[OFR2] Hf3Fe2Ni (space group P4/mmm), +2% uniaxial strain along [100]: cell volume per atom = 15.2 A^3/atom
[r2SCAN+U] Co3 O6 Tl1 (space group C2/m): cell volume per atom = 11.1 A^3/atom
[PBEsol] BaTeWO6 (space group P3): cell volume per atom = 16.1 A^3/atom
[WC] LuCuSrSe3 (space group Cmcm): cell volume per atom = 23.0 A^3/atom
[r2SCAN+U] Hf1 Mn1 O12 S3 (space group R3c): cell volume per atom = 15.2 A^3/atom
[r2SCAN+rVV10] C1 N2 Zn1 (space group R-3m), uniaxial strain ∥ [1-100]: +2%: cell volume per atom = 10.6 A^3/atom [experiment: unstrained C1 N2 Zn1 (I-42d): volume = 13.16 Å³/atom (293 K, diffraction)]
[r²SCAN] Mo3 W1 (space group Immm): cell volume per atom = 15.7 A^3/atom
[r2SCAN+U] SrCuW2O8 (space group P-1): cell volume per atom = 13.6 A^3/atom